Simulation summary

LiSrCaMg2AlN4 in P2/m by r2SCAN+U ΔSCF, scaled to measurement -> estimated position of the lowest-energy 4f–5d absorption of trivalent cerium 1.62 eV
Li8Ca5MgSi4N12 in P2/m by r2SCAN+U ΔSCF, scaled to measurement -> estimated position of the lowest-energy 4f–5d absorption of trivalent cerium 1.66 eV
Ba2LuSi2O2Se4F3 in P4/mmm by PBEsol ΔSCF, scaled to measurement -> estimated position of the lowest-energy 4f–5d absorption of trivalent cerium 2.69 eV